{"compound": "K2S5 (potassium pentasulfide)", "space_group": "P2_12_12_1, orthorhombic", "method": "r²SCAN + spin-orbit coupling", "S (undoped, τ ∝ 1/DOS, 900 K) [uV/K]": -874}
{"compound": "O5Ti2V", "space_group": "C2/c, monoclinic", "method": "r²SCAN", "mass density [g/cm^3]": 4.46, "signed distance to the hull of all other phases (positive above) [meV per atom]": 5, "cohesive energy of the solid [eV per atom]": 6.63}
{"compound": "inverse Heusler CoFe2Ga", "method": "r²SCAN, quasi-harmonic to first order", "direction-averaged linear expansion coefficient αL(300 K) computed with the r2SCAN functional [ppm/°C]": 15.6, "average linear thermal expansion coefficient from 300 to 1000 K calculated with r2SCAN [ppm/°C]": 16.6, "average Grüneisen parameter at 300 K (r2SCAN)": 2.33, "r2SCAN thermal pressure coefficient at 300 K [MPa/K]": 7.70}
{"compound": "La5N9Si3", "space_group": "Cmce, orthorhombic", "method": "r²SCAN", "remark": "has imaginary modes; without LO-TO splitting", "highest phonon wavenumber at q = 0 (without LO–TO splitting) [cm-1]": 1095}
{"compound": "BrCl6Cs", "space_group": "C2/m, monoclinic", "method": "r²SCAN", "hole conductivity effective mass (directional harmonic mean) [m0]": 1.185}
{"compound": "Pb0.5Mn0.5S", "space_group": "Fm-3m, cubic", "system": "random substitutional alloy", "method": "r²SCAN+rVV10", "remark": "The cell didn't keep the structure that is given, since its atoms lie 0.36 Å (rms) from their sites, so its values are those of a distorted form", "mean abs. μ_spin in Mn spheres [μB]": 4.27}
{"compound": "Au2BaIn3", "space_group": "C2/m, monoclinic", "method": "r²SCAN", "ρλ product along the least favorable axis [×10⁻¹⁶ Ω m²]": 45.7}
{"compound": "AlTi2Zn (110) surface", "space_group": "P4/mmm, tetragonal", "system": "thickness t = 3.9 Å", "method": "PBEsol+DMFT", "max. long-lived d moment (PM state) [μB]": 0.720, "largest equal-time local magnetic moment of any d shell [μB]": 1.809, "ratio of the quasiparticle effective mass to the band mass": 1.879}
{"compound": "Co2Ge2La2N", "space_group": "C2/m, monoclinic", "method": "r²SCAN + spin-orbit coupling", "μ_orb of Co (spins ∥ b) [μB]": 0.049, "μ_orb of N (spins ∥ b) [μB]": 0.003}
{"compound": "Cu2NTa4", "space_group": "Fd-3m, cubic", "method": "r²SCAN", "unscreened Drude plasma energy [eV]": 2.59, "lowest plasmon energy [eV]": 20.60, "fraction of incident sunlight absorbed by an opaque specimen [%]": 44, "VLT (10 nm film) [%]": 22, "average interband dielectric loss factor ε″ over the 800–2500 nm band": 37}
{"compound": "Nb2Ru3Sn2", "space_group": "R3m, rhombohedral", "method": "r²SCAN", "remark": "signs depend on the cell's orientation", "piezo constant e15 [C/m2]": 0.38, "piezo constant e22 [C/m2]": 1.39, "piezo constant e31 [C/m2]": 0.47, "piezo constant e33 [C/m2]": -0.70}
{"compound": "VBr2", "space_group": "P-3m1", "method": "HSE06", "electronic part of the relative permittivity (εel)": 3.79, "refr. index": 1.95, "optical anisotropy Δn": 0.192, "reflectance in the transparent region below the gap": 0.103, "electronic contribution to the polarizability [Å³ per formula unit]": 8.83}
{"compound": "I4MgV", "space_group": "R-3m, rhombohedral", "system": "uniaxial strain ∥ [11-20]: +2.4%", "method": "PET-OMat-S+D3(BJ) (machine-learned potential)", "lowest zone-center optical phonon frequency (negative if imaginary) [cm-1]": 13.95}
{"compound": "Ba2IrO4", "space_group": "I4_1/acd, tetragonal", "system": "evaluated at temperature T = 300 K", "method": "r²SCAN", "median mean free path of heat-carrying phonons [nm]": 19, "median group velocity vg of the heat carriers [km/s]": 2.2, "median heat-carrier lifetime [ps]": 7.5}
{"compound": "LiSrAl3N4 (strontium lithium nitridoaluminate)", "space_group": "P-1, triclinic", "method": "r²SCAN", "highest LO frequency of the IR-active modes [cm-1]": 871}
{"compound": "Ga2STe2", "space_group": "Imm2", "system": "-0.75% biaxial strain in the (100) plane", "method": "LDA", "average electron effective mass [m0]": 0.14}
{"compound": "LiInSe2 (lithium indium diselenide)", "space_group": "R-3m, rhombohedral", "method": "r²SCAN", "unsigned quadrupole coupling constant (QCC) of In [MHz]": 3.90, "max. NQR freq. (In) [MHz]": 0.649, "Vzz at the Se nucleus [×10²¹ V/m²]": -3.09, "asymmetry parameter η of the Se EFG tensor": 0.00}
{"compound": "GeTeTm2", "space_group": "R-3m, rhombohedral", "method": "r²SCAN", "ΔHf [eV per atom]": -1.4}
{"compound": "AlAu2Cu", "space_group": "P4/mmm, tetragonal", "system": "lattice fixed to that of Pt2CuAl", "method": "MS-PBEl", "density of states within about 0.2 eV of the Fermi energy [states/eV per atom]": 0.277, "average electron speed at the Fermi level [10⁵ m/s]": 10.97}
{"compound": "InSn (11-20) surface", "space_group": "P-6m2, hexagonal", "system": "thickness t = 9.7 Å", "experimental value": "bulk InSn (phase not stated): band gap 0 eV (a metal, no gap)", "method": "rVV10", "calculated VBM–CBM gap [eV]": 0.0}
{"compound": "Au2GeS3", "space_group": "Cmc2_1, orthorhombic", "method": "r²SCAN+rVV10 and r²SCAN", "wavenumber of the most intense Raman band [cm-1]": 300, "percent area of the most intense Raman band": 22, "absolute Raman scattering efficiency of the strongest line [×10⁻⁹ per cm per sr]": 1700, "total Raman efficiency S_tot [×10⁻⁹ per cm per sr]": 7800, "average electronic contribution to the dielectric constant": 6.79}
{"compound": "Cs3NpS8Sm3", "space_group": "R-3m, rhombohedral", "method": "r²SCAN+rVV10", "ΔHf [eV per atom]": -2.1}
{"compound": "Ag3Pt12Sn", "space_group": "P4/mmm, tetragonal", "method": "r²SCAN", "average volume per atom [Å3/atom]": 16}
{"compound": "Cd2GeSiAs4", "space_group": "I-4", "method": "r²SCAN+rVV10 and r²SCAN", "elastic stiffness constant C11 [GPa]": 101, "elastic stiffness constant C12 [GPa]": 50.8, "elastic stiffness constant C13 [GPa]": 54.7, "elastic stiffness constant C33 [GPa]": 86.5, "elastic stiffness constant C44 [GPa]": 44.5, "elastic stiffness constant C66 [GPa]": 41.5}
{"compound": "Eu5Ta4O15", "space_group": "P-3m1", "method": "r²SCAN", "electronic DOS at the Fermi energy [per eV per atom]": 0.23}
{"compound": "westerveldite (iron arsenide)", "experimental value": "band gap 0 eV (metallic, no gap)", "method": "r²SCAN", "calculated VBM–CBM gap [eV]": 0.0}
{"compound": "Ho2S4Sr", "space_group": "Pnma, orthorhombic", "method": "r²SCAN", "ω_max [cm-1]": 353, "frequency of the highest longitudinal optical (LO) mode at the Γ point [cm-1]": 353, "phonon band centre [cm-1]": 176, "θD (from mean phonon frequency) [K]": 338, "max. phononic bandgap width [cm-1]": 18, "phonon zero-point energy EZP [meV per atom]": 32.8}
{"compound": "ScPd2Al3", "space_group": "P6/mmm", "method": "r²SCAN", "Vzz at the Sc nucleus [×10²¹ V/m²]": 2.94, "asymmetry parameter η of the Sc EFG tensor": 0.00, "unsigned quadrupole coupling constant (QCC) of Sc [MHz]": 15.7, "max. NQR freq. (Sc) [MHz]": 3.36, "Vzz at the Pd nucleus [×10²¹ V/m²]": -0.21, "asymmetry parameter η of the Pd EFG tensor": 0.00}
{"compound": "Co3La2", "space_group": "Fdd2, orthorhombic", "method": "r²SCAN", "La-5d N(EF) per eV per La atom": 0.48, "La-4f N(EF) per eV per La atom": 0.035, "Co-3d N(EF) per eV per Co atom": 0.28}
{"compound": "In2Se3 (indium(III) selenide)", "space_group": "Cc, monoclinic", "experimental value": "In2Se3 (beta' (monoclinic, layered), C2/m): bulk modulus 41.7 GPa (powder, synchrotron XRD in diamond anvil cell)", "method": "r²SCAN+rVV10", "K0 [GPa]": 28}
{"compound": "AsBrK4", "space_group": "I4_1/amd, tetragonal", "method": "r²SCAN+rVV10", "VB1–VB2 splitting [eV]": 0.00}
{"compound": "F10NaV3", "space_group": "C2/c, monoclinic", "method": "r²SCAN+U", "ΔHf [eV per atom]": -3.2}